Calculated properties

Calculations on Ga7AlAs8 (F-43m) with HSE06 with spin–orbit coupling yield a σ/τ (undoped, 900 K) of 0.00065 ×10¹⁸ per Ω m s.

Calculations on GeP (R-3m) with rev-vdW-DF2 yield an average volume per atom of 21.7 Å3/atom. Experiment gives GeP (C2/m) a volume of 20.75 Å³/atom (90 K, diffraction).

Calculations on intermetallic Ta2VMn3 (P63/mmc) with r²SCAN yield a distance between nearest manganese atoms of 2.41 Å, a shortest V–Mn distance of 2.49 Å and a shortest Ta–Mn distance of 2.89 Å.

Calculations on AlTi4N3 (P63/mmc) with r²SCAN+rVV10 yield an atomization energy per atom of 6.42 eV/atom.

Calculations on ScPo (R-3m) with r²SCAN yield a bulk modulus B of 56 GPa.

With r²SCAN+U, we obtain for VAs2O6 (P21) an E_form of -1.73 eV/atom.

Calculations on Eu3Si4P6 (P21/m) with r²SCAN (remark: the magnetic order is undecided) yield a largest atomic magnetic moment of 6.86 μB, a spontaneous magnetization of 0.86 T, a magnitude of the spin polarization at the Fermi level of 81 % and an E(lowest non-FM order) − E(FM) of 2 meV per magnetic atom.

Calculations on Co3Ni3Rh2 (Pmmn) with r²SCAN yield an average volume per atom of 11.6 Å3/atom.

With r²SCAN+U and HSE06, we obtain for gallium vanadium fluoride (GaVF6) (R-3) a max. polar LO freq. of 686 cm⁻¹.

With r²SCAN+rVV10, we obtain for In4Br7 (C2/c) a distance to the convex hull of 28 meV per atom, an E_coh of 2.77 eV/atom and a D_calc of 4.52 g/cm3.

Calculations on sodium titanium lead oxide (NaTi2PbO6) (C2/c) with PBEsol yield an average volume per atom of 15.0 Å3/atom.

Calculations on potassium silver titanium sulfide (K2Ag2TiS4) (P42/mcm) with r²SCAN+rVV10 yield an E_form of -1.12 eV/atom.